At the r2SCAN with HSE06 band edges level, O_P in SrCaZnP2 (Cmc21) (Wyckoff site 4a, (x, y, z) = (0, 0.42, 0.8), atomic chemical potentials minimizing the defect formation energy) (remark: further charges may be stable) shows a defect formation energy ΔHD,q (q = +1, EF = EV) of 1.24 eV and a defect formation energy ΔHD,q (q = -1, EF = EV) of 3.18 eV.
According to r2SCAN + spin-orbit coupling, p-type transport in BaCaZnTe3 (Cmcm) has a Seebeck coefficient (1e+18 cm⁻³ doping, 600 K) of 556 uV/K, a Seebeck coefficient (1e+19 cm⁻³ doping, 600 K) of 361 uV/K, a Seebeck coefficient (1e+20 cm⁻³ doping, 600 K) of 190 uV/K and a Seebeck coefficient (1e+21 cm⁻³ doping, 600 K) of 62 uV/K.
At the r2SCAN and HSE06 level, Sr2Ru3O8 (C2/m) shows a low-frequency dielectric constant of 12.4.
According to DFT-PBEsol, MnCoB2 (Pmc21) (at a pressure of 8 GPa) has a total magnetic moment per atom of 0.46 Bohr magnetons per atom. As measured, Co0.5Mn0.5B (alloy, Pnma) at ambient pressure has a saturation moment per atom of 0.4245 μB (VSM).
At the r2SCAN+rVV10 level, MnAlTe4 (P2/m) shows an average partial charge on manganese by Bader partitioning of 0.83 e, an average partial charge on aluminum by Bader partitioning of 1.93 e and an average partial charge on tellurium by Bader partitioning of -0.69 e.
According to r2SCAN with HSE06 band edges, V_P in Sr3(BO3)P (P63/mmc) has an unpaired electron count at charge +2 of 1, an unpaired electron count at charge +1 of 0.00 and an unpaired electron count at charge 0 of 1.
According to r2SCAN+rVV10, TlLaZnTe3 (Cmcm) has a ΔE_hull of 31 meV/atom, a cohesive energy of the solid of 3.66 eV atom⁻¹, a mass per unit volume of 6.49 g/cm³ and an energy of formation including the spin-orbit interaction of -0.998 eV atom⁻¹.
At the SCAN level, Au5Al2 (C2/c) (remark: doubtful: it includes the strain energy of another functional's geometry) shows an E_f of -0.39 eV atom⁻¹.
At the DFT-r2SCAN level, AgMg2F5 (Cmcm) shows a ΔE_hull of 51 meV/atom, a cohesive energy of the solid of 4.46 eV atom⁻¹ and a mass per unit volume of 4.22 g/cm³.
According to r2SCAN+rVV10 with HSE06 band edges, O vacancy in AgVO3·H2O (Pnma) (site 4c at 0.45 0.25 0.84, in the growth that favours it most) has a formation energy for EF in the middle of the band gap of 2.02 eV.
At the DFT-r2SCAN level, α-GaPO4 (P3121) shows a most intense Raman peak of 455 cm-1, an area percentage of the strongest Raman peak of 28, a scattering efficiency of the strongest Raman-active phonon of 50 ×10⁻⁹ per cm per sr, a Raman efficiency (total) of 180 ×10⁻⁹ per cm per sr and an average ion-clamped dielectric constant of 2.60. Measurements on GaPO4 (P3121) find an electronic permittivity of 2.57 (optical).
At the r2SCAN+rVV10 level, C26H28N6 (P-1) shows a second-order elastic constant C44 of 13.6 GPa, a second-order elastic constant C55 of 2.4 GPa, a second-order elastic constant C66 of 1.9 GPa, a second-order elastic constant C14 of 0.2 GPa, a second-order elastic constant C15 of 0.1 GPa and a second-order elastic constant C16 of 0.8 GPa.
According to r2SCAN+rVV10, Ba2ZnBiAs (Cmc21) has a magnitude of the Bi quadrupole coupling constant of 622 MHz, a highest ν_NQR(Bi) of 101 MHz, a zz component of the As electric-field-gradient tensor in its principal axis system of -14.1 ×10²¹ V/m², an EFG asymmetry parameter η at the As site of 0.94, a magnitude of the As quadrupole coupling constant of 106 MHz and a highest ν_NQR(As) of 60.1 MHz.
According to DFT-r2SCAN, Ca7Sn3O2 (Cmmm) has a minimum site-exchange energy of two unlike atoms of 1.93 eV.
At the MACE-MPA-0 (machine-learned potential) level, Nb6RhNi (Pm-3) shows a bulk modulus K of 196 GPa.
At the DFT-r2SCAN level, Mg4Ag3Au (R-3m) shows a bulk modulus K of 76 GPa.
At the r2SCAN+U level, Ba2Cu2NiF12 (P-1) shows a Ba RMS displacement per axis at 0 K of 0.040 Å, a Cu RMS displacement per axis at 0 K of 0.039 Å, a Ni RMS displacement per axis at 0 K of 0.040 Å and a F RMS displacement per axis at 0 K of 0.063 Å.
At the PET-OMat-S (machine-learned potential) level, CaAuB (P-6m2) shows an atomic volume of 18.3 Å³/atom.
According to DFT-r2SCAN, Na4CaU3N8 (R-3m) has a zz component of the Ca electric-field-gradient tensor in its principal axis system of 5.27 ×10²¹ V/m², an EFG asymmetry parameter η at the Ca site of 0.00, a magnitude of the Ca quadrupole coupling constant of 5.20 MHz, a highest ν_NQR(Ca) of 1.11 MHz, a zz component of the U electric-field-gradient tensor in its principal axis system of 74.7 ×10²¹ V/m² and an EFG asymmetry parameter η at the U site of 0.76.
According to DFT-r2SCAN, K2ThCl8 (C2/m) has a r2SCAN band gap without spin-orbit coupling of 3.26 eV.
At the DFT-r2SCAN level, HoRh3B (Pm-3m) shows an interband contribution to ε2 at 3 eV of 14 and an interband contribution to ε2 at 5 eV of 11.
According to DFT-r2SCAN, scheelite-type yttrium vanadate has a rigidity modulus of 64 GPa and an elastic modulus of 169 GPa. Measurements on YVO4 (I41/amd) find a Young's modulus of 133 GPa.
At the DFT-r2SCAN level, V_Ge[0] in Ag2CdGeS4 (Pmn21) (germanium chemical potential at its upper limit) shows a defect formation enthalpy ΔHf of 4.27 eV.
At the DFT-r2SCAN level, HfZrBi (Pnma) shows an average Bader volume per Hf atom of 20.1 Å3, an average Bader volume per Zr atom of 18.9 Å3 and an average Bader volume per Bi atom of 31.5 Å3.
According to DFT-r2SCAN, Eu2PdSi3 (P6/mmm) has a ratio of absorption cross-section to particle volume for a small sphere suspended in water at wavelengths of 400 to 700 nm of 14 μm²/μm³ and a ratio of absorption cross-section to particle volume for a small sphere suspended in water at wavelengths of 700 to 1350 nm of 8.5 μm²/μm³.
At the DFT-r2SCAN level, YAlWO6 (P-31c) shows a zz component of the W electric-field-gradient tensor in its principal axis system of 10.7 ×10²¹ V/m², an EFG asymmetry parameter η at the W site of 0.00, a zz component of the O electric-field-gradient tensor in its principal axis system of -1.36 ×10²¹ V/m², an EFG asymmetry parameter η at the O site of 0.83, a magnitude of the O quadrupole coupling constant of 0.843 MHz and a highest ν_NQR(O) of 0.229 MHz.
According to r2SCAN shifted to the HSE06 gap, Ce(PO4)Cl (C2/m) has a calculated onset energy in excess of the band gap Eg of 0.14 eV, an energy at which direct absorption first reaches 10 per micrometre of 2.55 eV, an α_dir(589 nm) of 0.00 per μm and an ideal PCE at 0.5 μm absorber thickness (direct transitions only) of 14.7 %.
At the r2SCAN+rVV10 level, Mg4Cd10SiTe16 (I-42m) shows a rigidity modulus of 13 GPa and an elastic modulus of 34 GPa.
According to DFT-r2SCAN, ScMnCo2 (Fm-3m) has a largest atom-resolved magnetic moment of 3.24 Bohr magnetons, a net magnetization of 0.98 T, a magnitude of the spin polarisation of the Fermi-level density of states of 42 % and an energy of the lowest non-ferromagnetic order relative to the ferromagnetic state of 72 meV per magnetic atom.
According to r2SCAN+rVV10, La6Al2SiSe14 (P3) has a band center ε_4p − E_VBM of occupied Se states of -2.13 eV.
At the DFT-r2SCAN level, Cs2ZrO3 (Cmcm) shows a vibrational free energy F_vib at T = 50 K of 44 meV/atom, a vibrational free energy F_vib at T = 100 K of 38 meV/atom, a vibrational free energy F_vib at T = 200 K of 18 meV/atom, a vibrational free energy F_vib at T = 298 K of -12 meV/atom, a vibrational free energy F_vib at T = 600 K of -143 meV/atom and a vibrational free energy F_vib at T = 1000 K of -374 meV/atom.
According to DFT-r2SCAN, Cs2CdFe(CN)6 (Fm-3m) has a rigidity modulus of 11.3 GPa, an elastic modulus of 31.7 GPa, a transverse contraction ratio of 0.40, a mass per unit volume of 3.19 g/cm³, an incompressibility K of 54.3 GPa and a universal elastic anisotropy (AU) of 7.6.